SbSBr (Pnma, 12 atoms per cell, diffraction) by measurement -> conventional cell volume 321 Å³, or 26.75 Å³ per atom
Gd2MgNi2 (P4/mbm, 10 atoms per cell, single crystal, single-crystal X-ray diffraction) by measurement -> conventional cell volume 207.6 Å³, or 20.76 Å³ per atom
Ca4Zn2Cu3P5 (P63/mmc, Z = 2, diffraction) by measurement -> conventional cell volume 524.1 Å³, or 18.72 Å³ per atom
ZnS (SiC-type polytype, c = 46.79 A, R3m, hexagonal axes, Z = 15) by measurement -> conventional cell volume 591.9 Å³, or 19.73 Å³ per atom
SrS (NaCl type, Fm-3m, Z = 4) by measurement -> conventional cell volume 216.9 Å³, or 27.11 Å³ per atom
TiPt (Pmma, Z = 2, powder) by measurement -> conventional cell volume 61.34 Å³, or 15.33 Å³ per atom
SrMo6Se8 (rhombohedral, R-3, Z = 3, hexagonal axes) by measurement -> conventional cell volume 945.4 Å³, or 21.01 Å³ per atom
PrZn (Pm-3m, 2 atoms per cell, diffraction) by measurement -> conventional cell volume 49.75 Å³, or 24.88 Å³ per atom
KNaTe (Pnma, Z = 4, diffraction) by measurement -> conventional cell volume 405.3 Å³, or 33.78 Å³ per atom
C7H5BrN2S (P-1, 32 atoms per cell, 291 K, diffraction) by measurement -> conventional cell volume 420.7 Å³, or 13.15 Å³ per atom
CoTe (B8_1, P63/mmc, Z = 2) by measurement -> conventional cell volume 70.41 Å³, or 17.60 Å³ per atom
PtAs2 (cubic pyrite, Pa-3, 12 atoms per cell, powder X-ray diffraction refinement) by measurement -> conventional cell volume 213.3 Å³, or 17.78 Å³ per atom